Computed values

[r²SCAN with HSE06 band edges] 4H-ZnS [P63mc], Cu at the Zn position, site 2b at 1/3 2/3 0.25, in the growth that favours it most (remark: further charges may be stable): defect formation energy at mid-gap = 0.05 eV
[a dielectric-dependent hybrid+SOC] SrSnO3/Ba0.5Ca0.5ZrO3 on Ba0.5Ca0.5ZrO3(001) (remark: this method failed a lab check: barrier for electrons): ΔEc (Ba0.5Ca0.5ZrO3 relative to SrSnO3) = 1.609 eV
[MS-B86bl] NbTaCSe2 [P3m1], freestanding sheet, 3 layers: density of states within about 0.2 eV of the Fermi energy = 0.221 states/eV per atom
[HSE06+SOC] AgAsTeO6 [P-31c], electrons: S at carrier concentration 1e+18 cm⁻³ and T = 600 K = -456 uV/K, S at carrier concentration 1e+19 cm⁻³ and T = 600 K = -262 uV/K, S at carrier concentration 1e+20 cm⁻³ and T = 600 K = -100 uV/K
[r²SCAN shifted to the HSE06 gap] Na2Am(CO3)(PO4) [P21/m]: n(0) = 1.60, high-frequency dielectric constant ε∞ = 2.55, 589 nm refractive index = 1.62, long-wavelength birefringence = 0.102, Δn(589 nm) = 0.110, constringence = 34
[HSE06] zinc-blende SiC, defect pair of B at the C position and B at the C position: M_tot (q = +1) = 1 Bohr magnetons, M_tot (q = 0) = 0 Bohr magnetons, M_tot (q = -1) = 1 Bohr magnetons, M_tot (q = -2) = 0 Bohr magnetons
[LDA] epsilon-Ti2N: cell volume per atom = 11.8 Å³ per atom [measured: volume = 12.37 Å³/atom (diffraction)]
[r2SCAN] TaPaTl2O6 [Fm-3m]: EFG Vzz (Tl) = 0.00 ×10²¹ V/m², EFG Vzz (Pa) = 0.00 ×10²¹ V/m², EFG Vzz (Ta) = 0.00 ×10²¹ V/m², EFG Vzz (O) = 0.87 ×10²¹ V/m², O-site field-gradient asymmetry parameter = 0.00, absolute value of eQV_zz/h at the oxygen nucleus = 0.537 MHz
[r²SCAN+rVV10] Rb4Y3PaSe8 [R-3m]: EFG Vzz (Y) = 1.26 ×10²¹ V/m², Y-site field-gradient asymmetry parameter = 0.50
[r2SCAN] Al2Rh2Co2MnTi [P-4m2]: average partial charge on titanium by Bader partitioning = 1.46 e, average partial charge on manganese by Bader partitioning = 0.67 e, average partial charge on cobalt by Bader partitioning = -0.82 e, average partial charge on rhodium by Bader partitioning = -2.08 e, average partial charge on aluminum by Bader partitioning = 1.84 e
[r2SCAN] Ti3IrGa2 [P4/mmm]: cell volume per atom = 15.4 Å³ per atom
[MACE-MPA-0+D3(BJ) (machine-learned potential)] Zn3Ta2O8 [C2/c], H substituting for O (site 3 of 4), 1 in 16: ΔE_sub = 4.75 eV